Measurements on AlB2Fe2 (Cmmm) find a standard entropy of 92.9 J/(mol K) (polycrystal, 298 K, from heat capacity measured from 4.2 K). With r²SCAN, we obtain for AlB₂Fe₂ MAB phase a vibrational entropy at 50 K of 1.0 J/(mol K), a vibrational entropy at 100 K of 10.5 J/(mol K), a vibrational entropy at 200 K of 43.0 J/(mol K), a vibrational entropy at 298 K of 74.5 J/(mol K), a vibrational entropy at 600 K of 146.5 J/(mol K) and a vibrational entropy at 1000 K of 206.5 J/(mol K).
Calculations on Ta5Mo in Cmmm with PBEsol+DMFT yield a Sommerfeld constant of 15.828 mJ/(mol K²).
Calculations on Ca₈Pt₂Si in #8 with r²SCAN yield an energy above the hull (EAH) of 108 meV atom⁻¹, a cohesive energy of the solid of 3.48 eV/atom, a DOS(E_F) of 0.47 per eV per atom, a bare linear specific-heat coefficient γ_b of 12.3 mJ/(mol K²), a density of 3.71 g/cm^3 and a formation energy per atom including spin-orbit coupling of -0.495 eV/atom.
With r²SCAN+rVV10, we obtain for K₃S₄V in #62 a constant-volume heat capacity (Cv, 50 K) of 68.8 J/(mol K), a constant-volume heat capacity (Cv, 100 K) of 125.6 J/(mol K), a constant-volume heat capacity (Cv, 200 K) of 167.2 J/(mol K), a constant-volume heat capacity (Cv, 298 K) of 181.6 J/(mol K), a constant-volume heat capacity (Cv, 600 K) of 194.4 J/(mol K) and a constant-volume heat capacity (Cv, 1000 K) of 197.6 J/(mol K).
With r²SCAN, we obtain for K2TiO3 in Cmcm a constant-volume heat capacity (Cv, 50 K) of 30.0 J/(mol K), a constant-volume heat capacity (Cv, 100 K) of 66.0 J/(mol K), a constant-volume heat capacity (Cv, 200 K) of 103.2 J/(mol K), a constant-volume heat capacity (Cv, 298 K) of 121.8 J/(mol K), a constant-volume heat capacity (Cv, 600 K) of 141.0 J/(mol K) and a constant-volume heat capacity (Cv, 1000 K) of 146.4 J/(mol K).
With r²SCAN, we obtain for As₂ScZr in #123 an energy above the hull (EAH) of 16 meV atom⁻¹, a cohesive energy of the solid of 5.32 eV/atom, a DOS(E_F) of 0.36 per eV per atom, a bare linear specific-heat coefficient γ_b of 3.44 mJ/(mol K²) and a density of 5.84 g/cm^3.
With r²SCAN, harmonic, at constant volume, we obtain for scheelite-type KO₄Ru a C_v (r2SCAN, harmonic, T = 298 K) of 117.6 J/(mol K).
Calculations on amorphous In2ZnO4 with r²SCAN+rVV10 (remark: a learned potential made the glass) yield a vibrational entropy at room temperature of 2.77 k_B per atom and a zero-point energy (ZPE) of 58.6 meV atom⁻¹.
Calculations on GdPtSn in #189 with r²SCAN yield an energy above the hull (EAH) of 0.0 meV atom⁻¹, a cohesive energy of the solid of 5.46 eV/atom, a DOS(E_F) of 0.29 per eV per atom, a bare linear specific-heat coefficient γ_b of 2.01 mJ/(mol K²), a density of 11.84 g/cm^3 and a formation energy per atom including spin-orbit coupling of -1.122 eV/atom.
With PBEsol+DMFT, we obtain for Sc3IrRhPb in I4/mmm (I4/mmm order with 100% unlike pairs) a Sommerfeld constant of 8.652 mJ/(mol K²).
With PBEsol+DMFT, we obtain for LaNi2Mg in R-3m a Sommerfeld constant of 7.472 mJ/(mol K²).
With r²SCAN, we obtain for AlPt₃Sr₃ in #63 an energy above the hull (EAH) of 29 meV atom⁻¹, a cohesive energy of the solid of 4.64 eV/atom, a DOS(E_F) of 0.43 per eV per atom, a bare linear specific-heat coefficient γ_b of 7.14 mJ/(mol K²), a density of 8.37 g/cm^3 and a formation energy per atom including spin-orbit coupling of -0.888 eV/atom.
Calculations on Hf₂Sn in #194 with r²SCAN, harmonic, at constant volume yield a C_v (r2SCAN, harmonic, T = 298 K) of 72.6 J/(mol K).
Calculations on Al₂Co₄MoTa in #123 ((001)-plane biaxial strain: +1.5%) with PBEsol+DMFT yield a Sommerfeld constant of 55.720 mJ/(mol K²).
With r²SCAN, we obtain for AlCCo₂La in #63 an energy above the hull (EAH) of 139 meV atom⁻¹, a cohesive energy of the solid of 5.13 eV/atom, a DOS(E_F) of 0.56 per eV per atom, a bare linear specific-heat coefficient γ_b of 6.55 mJ/(mol K²) and a density of 6.48 g/cm^3.
In the lab, Ni3Sn (P63/mmc) shows a Sommerfeld coefficient of 9 mJ/(mol K²) (from the heat capacity, on a polycrystal). With PBEsol+DMFT, we obtain for Ni₃Sn in #194 a Sommerfeld constant of 7.036 mJ/(mol K²).